Simulation summary

| crystal | space group | case | theory | mean atomic volume [Å^3/atom] | expt. |
|---|---|---|---|---|---|
| gold monochloride | I4<sub>1</sub>/amd | - | vdW-DF-cx | 24 | - |
| AlB2-type titanium diboride | - | - | LDA | 8 | volume 8.55 Å³/atom (diffraction) |
| W-Pt-Al compound W<sub>2</sub>PtAl<sub>5</sub> | P4/mmm | - | PBEsol | 15 | - |
| Gd-Tm-Au-Bi compound Gd<sub>3</sub>Tm<sub>3</sub>AuBi<sub>2</sub> | P-62m | - | r2SCAN | 28 | - |
| BaSi | Cmcm | - | PBE+D3 | 31 | volume 30.97 Å³/atom (diffraction) |
| silver copper tantalum sulfide AgCu<sub>2</sub>TaS<sub>4</sub> | P-42m | - | r2SCAN+rVV10 | 22 | - |
| (C2H10N2)(Br2)Br2 | C2/c | - | r2SCAN+rVV10 | 13 | - |
| Be<sub>3</sub>HCl<sub>5</sub> | Cc | - | r2SCAN+rVV10 | 20 | - |
| NiAl3 | P-6m2 | - | r2SCAN | 14 | - |
| cubic strontium fluoride | Fm-3m | under 10 GPa | PBE | 15 | SrF2 (Fm-3m) at ambient pressure: volume 15.54 Å³/atom (diffraction) |
| pyroxmangite (manganese metasilicate) | P-1 | - | r2SCAN+U | 12 | volume 11.60 Å³/atom (diffraction) |
| Na<sub>4</sub>Mo<sub>3</sub>O<sub>10</sub>Cl<sub>2</sub> | Fmm2 | - | r2SCAN | 15 | - |